DFT results

| Formula | Space group | Case | Method | Result | experiment |
|---|---|---|---|---|---|
| O1 Se1 Sr1 Zn1 | #62 | - | r2SCAN | volume 21.0 Å³/atom | - |
| Ba2 S4 V1 | #139 | - | r2SCAN | μ_V 1.09 μ_B | - |
| Ag1 Sn2 Sr1 | #63 | - | r2SCAN | average net Bader charge per Sr atom 1.35 e; average net Bader charge per Ag atom -0.45 e; average net Bader charge per Sn atom -0.45 e | - |
| HgSe1−xTex (x = 0.881) | #154 | random substitutional alloy | HSE06 | band gap from the valence band maximum to the conduction band edge at M 1.18 eV | - |
| Al2 Br8 K1 Tl1 | #148 | - | r2SCAN+rVV10 | V_zz at the K nucleus 0.016 ×10²¹ V/m²; asymmetry parameter of the electric field gradient at K 0.00; modulus of the potassium nuclear quadrupole coupling e²Qq/h 0.024 MHz; highest-frequency K NQR line 0.012 MHz; V_zz at the Tl nucleus -6.11 ×10²¹ V/m²; asymmetry parameter of the electric field gradient at Tl 0.00 | - |
| C22H12Br4FeO2S16 | #1 | - | r2SCAN+rVV10 | spin polarization P of the electric current 2 % | - |
| zinc-blende ZnSe | - | - | vdW-DF2 | isotropic modulus of rigidity 23.5 GPa; orientation-averaged Young's modulus 60.4 GPa; isotropic Poisson's ratio 0.283; elastic stiffness c11 66.5 GPa; elastic stiffness c12 36.4 GPa; elastic stiffness c13 36.4 GPa | shear modulus 29.1 GPa, Young's modulus 69 GPa, Poisson's ratio 0.28 (sphalerite, CVD material), C11 81 GPa (cubic ZnS structure), C12 48.81 GPa (cubic, single crystal, 298 K) |
| Li4Y3SbS8 | R-3m | - | r2SCAN | calculated bandgap energy 1.89 eV | - |
| Cl1 O1 Y1 | #166 | - | r2SCAN+rVV10 and r2SCAN | hole Fröhlich coupling constant 4.75; hole polaron stabilization energy 276 meV; average LO phonon energy 54 meV | - |
| Ge2 Si3 Sn1 | #119 | under uniaxial strain of -3.6% in the [001] direction, other dimensions fixed | HSE06 | calculated E_g (direct) 0.640 eV; strain energy 12.92 meV atom⁻¹; uniaxial stress (+ tensile, − compressive) -5.002 GPa | - |
| Cr2 Ga1 O6 V1 | #146 | - | r2SCAN+U | ratio of bulk modulus to shear modulus 2.25; speed of sound (longitudinal) 8.27 km s⁻¹; transverse speed of sound 4.37 km s⁻¹; v_m 4.88 km s⁻¹; θ_D 679 K; κ_L,min 2.1 W/(m K) | - |
| Br1 I2 In1 Sn1 | #8 | - | PBEsol | softest optical mode frequency at q = 0 (negative if unstable) 15.08 1/cm | - |
| LaSiP3 | P21/c | (102) surface, ending in La over P | r2SCAN | E_vac − E_F 4.53 eV | - |
| Cr1 O4 Sr1 | #63 | - | r2SCAN | electron effective mass m* 1.70 m0 | - |
| B6 F2 Li2 O9 | #9 | conduction electrons | HSE06 + SOC | S (900 K, doping 1e+18 cm⁻³) -580 μV K⁻¹; S (900 K, doping 1e+19 cm⁻³) -383 μV K⁻¹; S (900 K, doping 1e+20 cm⁻³) -193 μV K⁻¹; S (900 K, doping 1e+21 cm⁻³) -41 μV K⁻¹ | - |
| Ag3Co2Cl8 | C2/m | - | r2SCAN+U | V_zz at the Co nucleus 0.37 ×10²¹ V/m²; asymmetry parameter of the electric field gradient at Co 0.50; modulus of the cobalt nuclear quadrupole coupling e²Qq/h 3.79 MHz; highest-frequency Co NQR line 0.791 MHz | - |